Computed values

stannite Cu$_{2}$HgSiTe$_{4}$, Cd atom occupying a Cu lattice site, 1 out of 8; r2SCAN; lattice constant a: 6.263 Å; lattice constant c: 11.76 Å; mean distance from the doped site to its 4 nearest neighbours: 2.816 Å; change in volume per atom: 2.938 %
Ba4SiGe3 (Cm), -1.6% uniaxial strain along [010]; r2SCAN; lattice constant a: 10.19 Å; lattice constant b: 8.412 Å; lattice constant c: 6.557 Å; density: 5.098 g/cm³; mean distance to the nearest neighbour: 2.992 Å; shortest distance from Ge to its first shell of neighbours: 2.544 Å
C15b CaMgNi$_{4}$; r2SCAN; lattice constant a: 6.937 Å; density: 5.951 g/cm³; mean distance to the nearest neighbour: 2.583 Å
Al6P5As (P3m1), at 1 GPa; r2SCAN; lattice constant a: 3.879 Å; lattice constant c: 19.00 Å; density: 2.627 g/cm³; mean distance to the nearest neighbour: 2.366 Å; shortest distance from As to its first shell of neighbours: 2.405 Å; longest distance from As to its first shell of neighbours: 2.441 Å
PbTiO$_{3}$ (#15), Ge atom occupying a Pb lattice site (site 2 of 2), 1 out of 8; PBEsol; lattice constant a: 11.27 Å; lattice constant b: 10.29 Å; lattice constant c: 6.000 Å; mean distance from the doped site to its 4 nearest neighbours: 2.093 Å; change in volume per atom: -1.496 %
Nb3Cu2 (I4/mmm); r2SCAN; lattice constant a: 3.284 Å; lattice constant c: 14.51 Å; density: 8.617 g/cm³; mean distance to the nearest neighbour: 2.681 Å; shortest distance between two atoms: 2.623 Å
PdPt2NiGe2 (P3m1), Au substituting for Pt (next to 4 Ge, 3 Pd and 3 Pt), 1 in 12; r2SCAN; lattice constant a: 4.012 Å; lattice constant c: 6.525 Å; mean distance from the doped site to its 10 nearest neighbours: 2.791 Å; change in volume per atom: 0.710 %
Ga$_{4}$Al$_{2}$PAs$_{5}$ (#6); PBEsol; lattice constant a: 5.617 Å; lattice constant b: 3.986 Å; lattice constant c: 11.96 Å
thiourea (CH$_{4}$N$_{2}$S) phase VI (#62); r2SCAN+D3(BJ); lattice constant a: 7.170 Å; lattice constant b: 24.93 Å; lattice constant c: 5.576 Å; density: 1.522 g/cm³; mean distance to the nearest neighbour: 1.141 Å; shortest distance from S to its first shell of neighbours: 1.709 Å
tetragonal Fe$_{2}$B (#140), Ga atom occupying a Fe lattice site, 1 out of 16; r2SCAN; lattice constant a: 5.114 Å; lattice constant c: 4.228 Å; mean distance from the doped site to its 15 nearest neighbours: 2.540 Å; change in volume per atom: 0.763 %
thenardite (Na$_{2}$SO$_{4}$); r2SCAN+D3; lattice constant a: 5.818 Å; lattice constant b: 9.634 Å; lattice constant c: 12.203 Å [observed: a = 5.868, b = 9.829, c = 12.302 Å (diffraction, on the paper's own axes)]
M-type hexaferrite PbFe$_{12}$O$_{19}$; BLYP; lattice constant a: 5.929 Å; lattice constant c: 23.432 Å [observed: a = 5.877, c = 23 Å (magnetoplumbite)]
UPdSb$_{2}$ (#129), under biaxial strain of +1% in the (001) plane; PBEsol; lattice constant a: 4.347 Å; lattice constant c: 9.334 Å; density: 11.07 g/cm³; mean distance to the nearest neighbour: 2.926 Å; shortest distance from Sb to its first shell of neighbours: 2.750 Å; longest distance from Sb to its first shell of neighbours: 3.227 Å
cubic InN; r2SCAN; lattice constant a: 5.004 Å; density: 6.829 g/cm³; mean distance to the nearest neighbour: 2.167 Å; mean distance from In to its 4 nearest neighbours: 2.167 Å [observed: a = 4.97 Å (zincblende), density = 6.97 g/cm³ (cubic, X-ray)]
Hf$_{3}$ZrN (#221); r2SCAN; lattice constant a: 4.500 Å; density: 11.67 g/cm³; mean distance to the nearest neighbour: 2.436 Å
Cs$_{3}$TeO$_{3}$F$_{3}$ (#146); r2SCAN; lattice constant a: 6.742 Å; density: 4.847 g/cm³; mean distance to the nearest neighbour: 2.268 Å
LaNiGa (P-6m2); r2SCAN; lattice constant a: 4.268 Å; lattice constant c: 4.058 Å; density: 6.933 g/cm³; mean distance to the nearest neighbour: 2.707 Å
CdZn5O6 (Pm), Y substituting for Zn (site 4 of 5), 1 in 10; r2SCAN; lattice constant a: 5.766 Å; lattice constant b: 3.301 Å; lattice constant c: 8.204 Å; mean distance from the doped site to its 4 nearest neighbours: 2.132 Å; change in volume per atom: 4.502 %
CsPSSe2 (Immm), -1.6% uniaxial strain along [100]; HSE06; lattice constant a: 7.415 Å; lattice constant b: 9.661 Å; lattice constant c: 9.905 Å; density: 3.313 g/cm³; mean distance to the nearest neighbour: 2.462 Å; shortest distance from S to its first shell of neighbours: 2.142 Å
D022 TaPd$_{3}$; vdW-DF-cx; lattice constant a: 3.881 Å; lattice constant c: 7.965 Å [observed: a = 3.89 Å (TiAl3 type (DO22))]
willemite (Zn$_{2}$SiO$_{4}$); optB88-vdW; lattice constant a: 14.048 Å; lattice constant c: 9.372 Å [observed: a = 13.94, c = 9.3 Å (willemite, 298 K)]
MoSe$_{2}$ (#187); HSE06+D3; lattice constant a: 3.262 Å; lattice constant c: 7.139 Å; density: 6.409 g/cm³; mean distance to the nearest neighbour: 2.506 Å; shortest distance from Se to its first shell of neighbours: 2.506 Å; longest distance from Se to its first shell of neighbours: 2.506 Å [observed: MoSe2 (hexagonal, P63/mmc): density = 6.9 g/cm³ (298 K)]
FeBr$_{2}$ (#164); r2SCAN+D4; lattice constant a: 3.744 Å; lattice constant c: 6.255 Å [observed: a = 3.74 Å (CdI2 type)]
AlB$_{3}$P$_{4}$ (#8), under biaxial strain of -0.8% in the (010) plane; r2SCAN; lattice constant a: 11.13 Å; lattice constant b: 3.356 Å; lattice constant c: 5.873 Å; density: 2.813 g/cm³; mean distance to the nearest neighbour: 2.002 Å; shortest distance from P to its first shell of neighbours: 1.929 Å
Ba$_{2}$In$_{5}$Al$_{3}$ (#115), under biaxial strain of -0.75% in the (001) plane; r2SCAN; lattice constant a: 4.804 Å; lattice constant c: 11.80 Å; density: 5.669 g/cm³; mean distance to the nearest neighbour: 2.977 Å; shortest distance from Al to its first shell of neighbours: 2.738 Å; longest distance from Al to its first shell of neighbours: 2.794 Å
InSn$_{2}$Se$_{4}$ (#122); PBEsol; lattice constant a: 9.858 Å; lattice constant c: 7.985 Å
InGa$_{2}$Al$_{3}$As$_{4}$Sb$_{2}$ (#8), +1.5% [100] uniaxial strain; r2SCAN; lattice constant a: 15.73 Å; lattice constant b: 4.157 Å; lattice constant c: 9.906 Å; density: 4.682 g/cm³; mean distance to the nearest neighbour: 2.518 Å; shortest distance from Sb to its first shell of neighbours: 2.592 Å
Sr$_{2}$IrNiO$_{6}$ (#87); r2SCAN; lattice constant a: 5.514 Å; lattice constant c: 7.938 Å
ScCl$_{3}$ (#148); LDA; lattice constant a: 6.222 Å; lattice constant c: 17.026 Å [observed: a = 6.38, c = 17.78 Å (α-TiCl3 type, X-ray diffraction)]
BaScSi (#129), Sb atom occupying a Si lattice site, 1 out of 8; r2SCAN; lattice constant a: 4.867 Å; lattice constant c: 7.527 Å; mean distance from the doped site to its 4 nearest neighbours: 2.953 Å; change in volume per atom: 1.793 %
Pd$_{2}$Al (#62); rVV10; lattice constant a: 5.521 Å; lattice constant b: 4.130 Å; lattice constant c: 7.908 Å
Fe$_{3}$CoPtNi$_{3}$ (#25); r2SCAN; lattice constant a: 3.509 Å; lattice constant b: 3.666 Å; lattice constant c: 7.341 Å; density: 10.51 g/cm³; mean distance to the nearest neighbour: 2.496 Å; mean distance from Pt to its 12 nearest neighbours: 2.586 Å